Calculated properties

PbHfO3 (lead hafnate) (R3c, No. 161), (01-12) surface / r²SCAN / γ_surf: 1.11 J/m^2
CsRb(IO3)2 (Pm, No. 6) / r²SCAN / ΔH_f: -1.01 eV per atom
Zr4AlC2 (Cmcm, No. 63) / r²SCAN / distance between the nearest zirconium and carbon atoms: 2.29 Å / distance between the nearest zirconium and aluminum atoms: 2.76 Å
α-GaPO4 (P3121), neutral P vacancy, P-rich / r²SCAN / E_f (unrelaxed): 16.87 eV / total magnetic moment change ΔM: 1 μB
gamma-Ca2SiO4 (Pnma), site: Ca1 / r²SCAN+U ΔSCF, scaled to measurement / first 4f-to-5d absorption energy E_abs of Ce(III): 2.64 eV / photon energy of Ce(III) 5d-4f luminescence: 2.17 eV
Ta3Ag (Cmmm, No. 65), under 8 GPa pressure / r²SCAN / bulk modulus B_0: 210 GPa
beta-lead(IV) oxide, under biaxial strain of +2.4% in the (100) plane, other dimensions fixed / DFT-LDA / lowest optical phonon frequency at Γ (imaginary shown as negative): 67.98 cm-1
SrAu6Ga (R-3m) / r²SCAN / width of the photon-energy range with hyperbolic dispersion: 0.00 eV / mean ε2 over 800–2500 nm (interband only, no Drude term): 43
HfTaNb6 (Amm2, No. 38), Mn at the Ta position (MnTa), with 25% manganese / HISS / density of states within about 0.4 eV of the Fermi energy: 0.903 states/eV per atom
ordered Al0.5In0.5Sc (Pmmm, No. 47) / GGA-PBEsol (remark: doubtful) / intrinsic resistivity at 300 K: 27.6 uOhm cm
BaWN3 (C2/m, No. 12), p-type conduction / HSE06+SOC / Seebeck coefficient S at T = 900 K and doping concentration 1e+18 cm⁻³: 823 uV/K / Seebeck coefficient S at T = 900 K and doping concentration 1e+19 cm⁻³: 624 uV/K / Seebeck coefficient S at T = 900 K and doping concentration 1e+20 cm⁻³: 426 uV/K / Seebeck coefficient S at T = 900 K and doping concentration 1e+21 cm⁻³: 228 uV/K
perovskite potassium cobalt trifluoride / PBE+U (remark: without LO-TO splitting) / highest-frequency Γ mode without LO–TO splitting: 385 cm-1; vs lab value: highest zone-centre phonon 423 cm⁻¹ (at room temperature, by infrared reflectivity, on a single crystal)
Ti3FeNi2 (P4/mmm, No. 123) / r²SCAN / maximum ρλ over the transport axes: 13.5 ×10⁻¹⁶ Ω m² / spin polarization of the current: -35 %
WMn3B4 (Pm, No. 6) / r²SCAN / electric field gradient V_zz at W: -8.33 ×10²¹ V/m² / electric field gradient asymmetry η at the tungsten nucleus: 0.58
SrCaSn2O6 (Pmn21, No. 31), calculated at 300 K / r²SCAN / frequency below which phonons contribute 50% of κ_L in 100 nm grains: 79 cm-1 / frequency below which phonons contribute 90% of κ_L in 100 nm grains: 377 cm-1
YGa5AlN7 (R3m, No. 160), at the lattice parameters of YSc5AlN7 / r²SCAN / calculated E_g (direct): 1.016 eV